Cr2AlC (Cr2AlC type, P63/mmc, Z = 2) was studied experimentally, and its unit-cell volume equals 91.03 Å³. As measured, V8C7 (ordered cubic superstructure, P4332, 60 atoms per cell, 298 K, ordered, doubled B1 cell) is found to have a unit-cell volume of 578.7 Å³. As measured, ZrAs2 (orthorhombic PbCl2-type, Pnma, Z = 4, Pnma setting, quoted from earlier crystallographic work) is found to have a unit-cell volume of 226.6 Å³. As measured, LaFeSi (Cu2Sb type, P4/nmm, 6 atoms per cell) is found to have a unit-cell volume of 117.9 Å³. NaWO3 (cubic perovskite type, Pm-3m, 5 atoms per cell) was studied experimentally, and its unit-cell volume equals 56.53 Å³. As measured, Sr (hcp, P63/mmc, 2 atoms per cell, 521 K, at the fcc-hcp transition) is found to have a unit-cell volume of 114.1 Å³. As measured, LuRu (Pm-3m, Z = 1, diffraction) is found to have a unit-cell volume of 36.89 Å³. GaFe3Te2 (P63/mmc, Z = 2, single crystal, single-crystal X-ray diffraction) was studied experimentally, and its unit-cell volume equals 231.9 Å³. Sr(ZnSb)2 (P-3m1, Z = 1, polycrystal, powder X-ray diffraction) was studied experimentally, and its unit-cell volume equals 135.3 Å³. IrSb3 (skutterudite, Im-3, 32 atoms per cell, 298 K) was studied experimentally, and its unit-cell volume equals 790.9 Å³. SrPdAs (P63/mmc, 6 atoms per cell, 295 K, powder XRD) was studied experimentally, and its unit-cell volume equals 140.4 Å³. Co (fcc, Fm-3m, 4 atoms per cell, powder, in Co-W compact annealed at 800 C, X-ray diffraction) was studied experimentally, and its unit-cell volume equals 44.89 Å³.